| Compound | Symmetry | Method | Result | measured |
|---|---|---|---|---|
| Na2Pu2S6U | C2/m | r2SCAN+rVV10 | magnetic polarization J 0.50 T | - |
| LaYBi | Cmcm | r2SCAN+rVV10 | magnetic polarization J 0.10 T; spin polarization at E_F 34 % | - |
| Fe5NiRh6 | Cmmm | r²SCAN | magnetic polarization J 1.75 T; spin polarization at E_F -68 % | - |
| Ir3Ni | P4/mmm | r²SCAN | magnetic polarization J 0.083 T; spin polarization at E_F -12 % | - |
| Br4CClSc2Y2 | C2/m | r2SCAN+rVV10 | magnetic polarization J 0.020 T; spin polarization at E_F 11 % | - |
| orthoferrite EuFeO3 | Pnma | r2SCAN+U | magnetic polarization J 1.20 T | saturation magnetisation = 0.00829 T (orthorhombically distorted perovskite) |
| BiCl6CoRb | C2 | r2SCAN+U+rVV10 | magnetic polarization J 0.13 T | - |
| Ni3Pt7 | P-1 | r²SCAN | magnetic polarization J 0.43 T; spin polarization at E_F -35 % | - |
| Cu2SbBr6 | C2/m | r2SCAN+rVV10 | magnetic polarization J 0.044 T; spin polarization at E_F -98 % | - |
| Eu(SO4)Cl | P21/c | r²SCAN | magnetic polarization J 0.66 T; spin polarization at E_F 99 % | - |
| F8K2PuSr | I-4m2 | r²SCAN | magnetic polarization J 0.24 T | - |
| Fe2ScTi | P4/mmm | r²SCAN | magnetic polarization J 0.46 T; spin polarization at E_F -43 % | - |
| Cd4F10Li | C2/m | r²SCAN | magnetic polarization J 0.063 T | - |
| C14H24Cl12MnN8Nb6 | Fm-3m | r2SCAN+rVV10 | magnetic polarization J 0.064 T | - |
| CFe3Ti | Pm-3m | r²SCAN | magnetic polarization J 0.36 T; spin polarization at E_F -51 % | - |
| LiMnNaSe3 | P21/m | r²SCAN | magnetic polarization J 0.28 T; spin polarization at E_F 100 % | - |
| Co3IrZr4 | Pmmm | r²SCAN | magnetic polarization J 0.32 T; spin polarization at E_F 54 % | - |
| Cs2F7Li2Sr | C2/m | r²SCAN | magnetic polarization J 0.063 T; spin polarization at E_F -100 % | - |
| Co2Se | Cmcm | r2SCAN+rVV10 | magnetic polarization J 0.79 T; spin polarization at E_F -31 % | - |
| Fe2Ga | Pnma | r²SCAN | magnetic polarization J 1.56 T; spin polarization at E_F -14 % | - |
| Gd2Mo2O7 | I41/a | r2SCAN+U | magnetic polarization J 1.50 T; ferromagnetic stabilization energy relative to the lowest competing magnetic order 1 meV per magnetic atom | Gd2Mo2O7 (cubic pyrochlore, Fd-3m): saturation moment per atom = 1.436 μB (powder, 2.5 K, magnetisation) |
| BaO14P4V2 | C2/c | r2SCAN+U | magnetic polarization J 0.088 T | - |